crystal; space group; case; observed; theory; atomic volume [Å3/atom]
Sr2CoTaO6; Fm-3m; -; -; r2SCAN+U; 11.7
delafossite LaCuO2; -; -; volume 18.10 Å³/atom (diffraction); r2SCAN; 18.1
ZB GaAs; -; ε_biax = +1.5% in the (001) plane; unstrained GaAs (F-43m): volume 22.59 Å³/atom (diffraction); PBE; 24.1
ordered YSe0.75S0.25; Pm-3m, No. 221; -; -; PET-OMAD-S (machine-learned potential); 22.3
K2CoH5; P4/mmm, No. 123; -; -; r2SCAN; 14.1
CoNi3Ge2Si2; Pm, No. 6; -; -; PBE; 12.8
Lu4PbC2Sb; P-6m2, No. 187; -; -; r2SCAN+rVV10; 20.3
Ba2AlTaO6; Fm-3m; -; -; MACE-MPA-0 (machine-learned potential); 13.0
zinc-blende ZnS; -; under 10 GPa; ZnS (F-43m) at ambient pressure: volume 19.84 Å³/atom (diffraction); PBE; 18.0
NaZn3; Pm-3m, No. 221; -; -; PET-OMAD-S (machine-learned potential); 16.8
YB6; Pm-3m, No. 221; ε_biax = +3% in the (001) plane; -; PET-MAD-S 1.6 (machine-learned potential); 10.2
ordered Si0.5Ge0.5; P63mc, No. 186; ε_biax = -1.5% in the (11-20) plane; -; PBEsol; 21.0
hexagonal close-packed Mg; -; ε_biax = +1.5% in the (0001) plane; unstrained Mg (P63/mmc): volume 23.24 Å³/atom (diffraction); MEAM (force field); 23.7
CuZrTaS5; Cmc21; -; -; r2SCAN+rVV10; 21.3
TaCuGeSi; P4/nmm, No. 129; -; -; r2SCAN; 14.5
NaCaRh4; F-43m, No. 216; -; -; r2SCAN; 17.1
La3InS6; Pnn2, No. 34; -; La3InS6 (P21212): volume 24.05 Å³/atom (diffraction); r2SCAN; 24.4
Na2Be4SiAs2; I4/mmm; -; -; HSEsol; 15.3
Hg2ZnTe3; I-4m2, No. 119; -; -; LAK; 35.2
ordered Zr0.5Ti0.5Cl; P3m1, No. 156; -; -; rev-vdW-DF2; 20.3
SrMg2Sb2; C2/m, No. 12; -; SrMg2Sb2 (P-3m1): volume 29.96 Å³/atom (diffraction); PBEsol; 29.7
Ag; Fm-3m, No. 225; -; volume 17.05 Å³/atom (293 K, diffraction); PBEsol; 16.7
9R perovskite BaSiO3; -; -; -; r2SCAN; 11.8
SiBiPo3; R-3, No. 148; -; -; r2SCAN+rVV10; 35.4